Computed values

ScAuO2 (P63/mmc) by DFT (PBEsol) -> atomic volume 14 A^3/atom
NaCl-type LaS, compare: elements by DFT (PBEsol) -> V_PBEsol 24.45 A^3/atom, PBEsol formation enthalpy ΔHf at 0 K -2.243 eV/atom [lab value: volume = 25.08 Å³/atom (diffraction), formation enthalpy = -456 kJ/mol (298 K)]
thortveitite-type In2Ge2O7 (C2/m) by DFT (r2SCAN) -> density 5.66 g cm⁻³, decomposition energy ΔEd (compound minus competing phases) -5 meV/atom, cohesive energy 4.79 eV/atom
tetragonal RbLaF4 (rubidium lanthanum fluoride) (P4/mmm), temperature: 300 by Boltzmann equation in PET-MAD, on a structure that the potential relaxed and DFT didn't -> fractional contribution of the wave-like channel to κph at T = 300 K from the BTE using a machine-learning potential (MLP) 6 %, relative weight of the four-phonon channel in the scattering of phonons that carry heat, from MLIP-based Boltzmann transport at 300 K 9 %
rhombohedral GaAlO3 (gallium aluminum oxide) (R-3) by DD-r2SCANH with spin-orbit coupling -> computed Eg 7.7 eV [lab value: GaAlO3 (alloy, R-3c): band gap = 6.45 eV (film, XPS energy-loss onset)]
MgCdTe2 (P-4m2) by hybrid DFT (HSE06) -> heat of formation -0.8 eV/atom
Fe2VSb3O12 (I41md) by r2SCAN+U -> density 6.00 g cm⁻³, decomposition energy ΔEd (compound minus competing phases) 1 meV/atom
tetragonal ordered CuI0.5Br0.5 (P-4m2) by hybrid DFT (HSE06) (remark: doubtful: it includes the strain energy of another functional's geometry) -> mixing energy relative to CuBr and CuI in the F-43m structure 6.718 meV/atom
CsUS3 (P63/mmc) by r2SCAN+rVV10 -> density 4.87 g cm⁻³, cohesive energy 4.81 eV/atom
ZrHfNb2N4 (P-6m2) by DFT (r2SCAN) -> atomic volume 11 A^3/atom
antifluorite Li2Se, under uniaxial strain of +1.6% in the [001] direction by GW (G0W0 from PBE) -> computed smallest valence-to-conduction band gap at the same k-point 5.038 eV
rhombohedral Nb2Li16N8O (R-3), neutral nitrogen interstitial (N_i), 27 atoms/cell by HSE06@PBE (remark: doubtful) -> computed max. energy gap near EF 1.945 eV
monoclinic ordered PBr0.5Cl3.5 (P2_1) by r2SCAN+D4 -> density 2.31 g cm⁻³
orthorhombic intermetallic Sr2PdTl (Amm2) by DFT (r2SCAN) -> heat of formation -0.5 eV/atom
orthorhombic AlAsO4 (Cmmm) by DFT (r2SCAN) -> TDDFT reflectance at 58.4 nm 24.7 %, TDDFT reflectance at 30.4 nm 1.04 %, absorption length at 58.4 nm (TDDFT) 5.1 nm, absorption length at 30.4 nm (TDDFT) 23.5 nm
tetragonal intermetallic Ti2Ag (I4/mmm) by isotropic Eliashberg theory in PBEsol -> superconducting transition temperature from isotropic Eliashberg theory 0.0 K
spinel Co2GeO4 by r2SCAN+U -> heat of formation -1.6 eV/atom
hexagonal TiWAlC (titanium tungsten aluminum carbide) (P-6m2) by PET-OMAD-S (machine-learned potential) -> heat of formation -0.5 eV/atom
monoclinic Al3Cu3Ge8Se14 (C2) by DFT (r2SCAN) -> max(⟨me*⟩, ⟨mh*⟩) 1.20 m0
monoclinic Co5O8 (cobalt oxide) (C2) by r2SCAN+U -> net magnetic moment μ 0.0 Bohr magnetons per atom
β-ThNa2F6 by hybrid DFT (HSE06) -> computed Eg 9.1 eV
tetragonal LiYMn2Si2 (lithium yttrium manganese silicide) (P4mm) by DFT (r2SCAN) -> computed Eg 0.0 eV
tetragonal LiBO2 (P4_12_12) by hybrid DFT (HSE06) -> heat of formation -2.5 eV/atom [lab value: LiBO2 (P21/c): formation enthalpy = -1032.2 kJ/mol (298.15 K)]
trigonal MgCdHgS3 (magnesium cadmium mercury sulfide) (P3m1) by DFT (PBEsol) -> density 4.947 g cm⁻³, average nearest-neighbor distance ⟨dNN⟩ 2.491 Å, lattice parameter along the a axis 4.104 Å, cell length c 9.975 Å, average distance from the Hg site to its 4 nearest neighbors 2.540 Å